At the r2SCAN+U level, K<sub>2</sub>Fe<sub>2</sub>S<sub>3</sub>O<sub>12</sub> [P2<sub>1</sub>2<sub>1</sub>2<sub>1</sub>] shows a shear modulus of elasticity of 24.6 GPa, a Young's modulus (Y) of 63.3 GPa, a Poisson coefficient of 0.29, a ρ<sub>calc</sub> of 3.17 g/cm³, a bulk modulus of elasticity of 49.8 GPa and an elastic anisotropy (universal index) of 0.28. At the r2SCAN+U level, ordered CaLaFeSn<sub>0.875</sub>Si<sub>0.125</sub>O<sub>6</sub> [P1] shows a shear modulus of elasticity of 81 GPa and a Young's modulus (Y) of 211 GPa. At the r2SCAN+rVV10 level, CsRb3Ag2As2 [Pm] shows a shear modulus of elasticity of 9.3 GPa, a Young's modulus (Y) of 24.3 GPa, a Poisson coefficient of 0.31, a ρ<sub>calc</sub> of 4.75 g/cm³, a bulk modulus of elasticity of 21.8 GPa and an elastic anisotropy (universal index) of 2.3. At the r2SCAN level, Al<sub>3</sub>RhYLa<sub>2</sub>Si<sub>2</sub> [Amm2] shows a shear modulus of elasticity of 51.6 GPa, a Young's modulus (Y) of 129 GPa, a Poisson coefficient of 0.25, a ρ<sub>calc</sub> of 5.27 g/cm³, a bulk modulus of elasticity of 82.9 GPa and an elastic anisotropy (universal index) of 1.3. According to r2SCAN+U, Ta<sub>2</sub>CrO<sub>6</sub> [P2<sub>1</sub>/c] has a shear modulus of elasticity of 82.3 GPa, a Young's modulus (Y) of 213 GPa, a Poisson coefficient of 0.29, a ρ<sub>calc</sub> of 8.10 g/cm³, a bulk modulus of elasticity of 169 GPa and an elastic anisotropy (universal index) of 0.81. According to r2SCAN, Sn<sub>5</sub>Te<sub>6</sub> [C2/m] has a shear modulus of elasticity of 16 GPa and a Young's modulus (Y) of 42 GPa. At the r2SCAN+U level, MnCuSiO<sub>4</sub> [Pnma] shows a shear modulus of elasticity of 44 GPa and a Young's modulus (Y) of 115 GPa. According to r2SCAN+rVV10, InAu<sub>2</sub>CuTe<sub>4</sub> [I-42m] has a shear modulus of elasticity of 11.1 GPa, a Young's modulus (Y) of 31.4 GPa, a Poisson coefficient of 0.41, a ρ<sub>calc</sub> of 7.62 g/cm³, a bulk modulus of elasticity of 59.1 GPa and an elastic anisotropy (universal index) of 2.0. According to r2SCAN, Ni<sub>2</sub>Nb<sub>4</sub>N [Fd-3m] has a shear modulus of elasticity of 112 GPa, a Young's modulus (Y) of 290 GPa, a Poisson coefficient of 0.29, a ρ<sub>calc</sub> of 8.59 g/cm³, a bulk modulus of elasticity of 233 GPa and an elastic anisotropy (universal index) of 0.00. According to r2SCAN, Li3PS4 [Pmn21] has a shear modulus of elasticity of 14.7 GPa, a Young's modulus (Y) of 38.4 GPa, a Poisson coefficient of 0.31, a ρ<sub>calc</sub> of 1.90 g/cm³, a bulk modulus of elasticity of 33.6 GPa and an elastic anisotropy (universal index) of 0.15. Experimentally, Li3PS4 (amorphous) has a Young's modulus of 17 GPa (75Li2S-25P2S5 glass, approximate, compression stress-strain curve). According to r2SCAN, CuNa<sub>2</sub>F<sub>4</sub> [P2<sub>1</sub>/c] has a shear modulus of elasticity of 26.6 GPa, a Young's modulus (Y) of 68.5 GPa, a Poisson coefficient of 0.29, a ρ<sub>calc</sub> of 3.67 g/cm³, a bulk modulus of elasticity of 52.6 GPa and an elastic anisotropy (universal index) of 0.51. In the lab, it shows a bulk modulus of 46.1 GPa (neutron powder diffraction to 5 GPa). According to PBEsol, Th<sub>5</sub>As<sub>4</sub>Se [I4/m] has a shear modulus of elasticity of 45 GPa and a Young's modulus (Y) of 119 GPa. At the r2SCAN level, Sc<sub>5</sub>Li<sub>3</sub>O<sub>8</sub> [P-4m2] shows a shear modulus of elasticity of 112 GPa and a Young's modulus (Y) of 272 GPa. According to r2SCAN, Bi<sub>4</sub>O<sub>4</sub>Se<sub>3</sub> [Cm] has a shear modulus of elasticity of 17 GPa and a Young's modulus (Y) of 45 GPa. At the r2SCAN+rVV10 level, Rb2YbCdAs2 [#115] shows a shear modulus of elasticity of 15.1 GPa, a Young's modulus (Y) of 38.4 GPa, a Poisson coefficient of 0.27, a ρ<sub>calc</sub> of 5.49 g/cm³, a bulk modulus of elasticity of 27.8 GPa and an elastic anisotropy (universal index) of 0.99. At the r2SCAN+rVV10 level, ordered YTe<sub>0.5</sub>S<sub>0.5</sub> [R-3m] shows a shear modulus of elasticity of 41.3 GPa, a Young's modulus (Y) of 106 GPa, a Poisson coefficient of 0.28, a ρ<sub>calc</sub> of 5.65 g/cm³, a bulk modulus of elasticity of 81.1 GPa and an elastic anisotropy (universal index) of 2.1. At the r2SCAN level, Zn<sub>4</sub>Pd<sub>2</sub>Sr [P4<sub>2</sub>/mnm] shows a shear modulus of elasticity of 29.0 GPa, a Young's modulus (Y) of 78.4 GPa, a Poisson coefficient of 0.35, a ρ<sub>calc</sub> of 7.57 g/cm³, a bulk modulus of elasticity of 87.7 GPa and an elastic anisotropy (universal index) of 0.63. According to r2SCAN, HfBi [Cmcm] has a shear modulus of elasticity of 54 GPa and a Young's modulus (Y) of 136 GPa. At the r2SCAN level, Cu<sub>3</sub>BiSr<sub>2</sub>O<sub>6</sub> [P4/mmm] shows a shear modulus of elasticity of 43.7 GPa, a Young's modulus (Y) of 117 GPa, a Poisson coefficient of 0.33, a ρ<sub>calc</sub> of 6.55 g/cm³, a bulk modulus of elasticity of 115 GPa and an elastic anisotropy (universal index) of 1.9. At the r2SCAN level, Co<sub>4</sub>ZrGe<sub>2</sub> [P4<sub>2</sub>/mnm] shows a shear modulus of elasticity of 59.8 GPa, a Young's modulus (Y) of 161 GPa, a Poisson coefficient of 0.34, a ρ<sub>calc</sub> of 8.36 g/cm³, a bulk modulus of elasticity of 172 GPa and an elastic anisotropy (universal index) of 2.5. According to r2SCAN, Ag<sub>5</sub>RhMg<sub>6</sub> [Immm] has a shear modulus of elasticity of 30 GPa and a Young's modulus (Y) of 81 GPa. According to r2SCAN, InAgY<sub>6</sub> [I4/mmm] has a shear modulus of elasticity of 29.9 GPa, a Young's modulus (Y) of 75.0 GPa, a Poisson coefficient of 0.25, a ρ<sub>calc</sub> of 5.35 g/cm³, a bulk modulus of elasticity of 50.6 GPa and an elastic anisotropy (universal index) of 1.0. According to r2SCAN+rVV10, TiP<sub>2</sub>S<sub>6</sub> [Fdd2] has a shear modulus of elasticity of 6.7 GPa, a Young's modulus (Y) of 17.5 GPa, a Poisson coefficient of 0.31, a ρ<sub>calc</sub> of 2.25 g/cm³, a bulk modulus of elasticity of 13.7 GPa and an elastic anisotropy (universal index) of 9.8. At the r2SCAN level, SnBe<sub>2</sub>As<sub>6</sub> [C2/m] shows a shear modulus of elasticity of 31 GPa and a Young's modulus (Y) of 75 GPa.